r2SCAN+D4 predicts that Br₆H₆N₂Si₃ (Cm, No. 8) has a V/N of 22.7 Å³ per atom.

DFT (LDA) predicts that ScAlN2 (R-3m) has a V/N of 9.5 Å³ per atom.

DFT-PBEsol gives ZrMoNb2N4 (P-6m2) a V/N of 10.6 Å³ per atom.

DFT (LDA) predicts that AlBP₂ (P4̄m2, No. 115) has a V/N of 15.4 Å³ per atom.

DFT (LDA) gives CIrY (P4/mmm, No. 123) a V/N of 15.8 Å³ per atom.

DFT-PBE gives BiKO₂ (C2/c, No. 15) a V/N of 20.3 Å³ per atom. As measured, it has a volume of 18.92 Å³/atom (diffraction).

r2SCAN+rVV10 predicts that LiSn (P4/mmm, No. 123) has a V/N of 20.4 Å³ per atom. Experimentally, LiSn (P2/m) has a volume of 20.53 Å³/atom (diffraction).

DFT-r2SCAN gives AlSbSiTe (P3m1, No. 156) a V/N of 31.4 Å³ per atom.

DFT-r2SCAN gives Cl₂NaO₂Os (Amm2, No. 38) a V/N of 18.1 Å³ per atom.

DFT-PBE predicts that GaIn₂N₃ (I4̄m2, No. 119) has a V/N of 14.6 Å³ per atom.

DFT-r2SCAN predicts that BrF₂Na (I4̄2d, No. 122) has a V/N of 16.7 Å³ per atom.

DFT-r2SCAN predicts that B₂C₅Os₃W₅ (R3m, No. 160) (spin-unpolarized) has a V/N of 10.7 Å³ per atom.

DFT-PBEsol gives CCaP₂ (R3̄m, No. 166) a V/N of 26.2 Å³ per atom.

r2SCAN+rVV10 predicts that As₄Te₃ (R3̄m, No. 166) has a V/N of 24.4 Å³ per atom.

DFT-r2SCAN predicts that antifluorite Mg₂Sn (biaxially strained by +3% in the (001) plane) has a V/N of 26.9 Å³ per atom. Measurements on unstrained Mg2Sn (Fm-3m) find a volume of 25.80 Å³/atom (diffraction).

DFT-r2SCAN predicts that B2 MgY (Pm3̄m, No. 221) has a V/N of 27.8 Å³ per atom. In experiments on it, the volume is 27.65 Å³/atom (diffraction).

DFT-r2SCAN gives BePtZn (F4̄3m, No. 216) a V/N of 15.1 Å³ per atom.

DFT-r2SCAN gives InNiY (P6̄2m, No. 189) a V/N of 20.0 Å³ per atom.

DFT-r2SCAN predicts that benitoite-type BaO₉Si₃Zr has a V/N of 14.3 Å³ per atom.

DFT-PBE predicts that LiRuAl2 (Fm-3m) has a V/N of 13.7 Å³ per atom.

DFT-PBEsol predicts that NaCl-type AsY (biaxially strained by -1.5% in the (001) plane) has a V/N of 23.1 Å³ per atom. In the lab, unstrained AsY (Fm-3m) shows a volume of 24.21 Å³/atom (diffraction).

optB86b-vdW gives AlB2-type B₂Zr (biaxially strained by -1% in the (101̄0) plane) a V/N of 10.1 Å³ per atom. Measurements on unstrained B2Zr (P6/mmm) find a volume of 10.18 Å³/atom (diffraction).

DFT-r2SCAN gives RbMgSeBr (Pca21) a V/N of 34.9 Å³ per atom.

rSCAN predicts that GaN₂Y (P4̄m2, No. 115) (P = 2.5 GPa) has a V/N of 14.4 Å³ per atom.

DFT-r2SCAN predicts that HNaSi₂ (P3m1, No. 156) has a V/N of 17.4 Å³ per atom.

DFT-PBE gives CoMoSi₄ (P4/mmm, No. 123) a V/N of 12.8 Å³ per atom.

PET-OMAD-S (machine-learned potential) gives ordered Cd₀.₅Zn₀.₅Te (P4̄m2, No. 115) a V/N of 31.0 Å³ per atom.

DFT-PBE gives IrRh (P4/mmm, No. 123) a V/N of 14.3 Å³ per atom.

rev-vdW-DF2 predicts that Rb2K2H3(OH) (Fmm2) has a V/N of 21.9 Å³ per atom.

GFN1-xTB (tight binding) gives ordered Si₀.₅Sn₀.₅ (P3m1, No. 156) a V/N of 27.3 Å³ per atom.

TPSS gives InN₃Sc₂ (P3̄m1, No. 164) a V/N of 11.9 Å³ per atom.

DFT-r2SCAN gives S₂SnZr (P6₃/mmc, No. 194) a V/N of 24.0 Å³ per atom.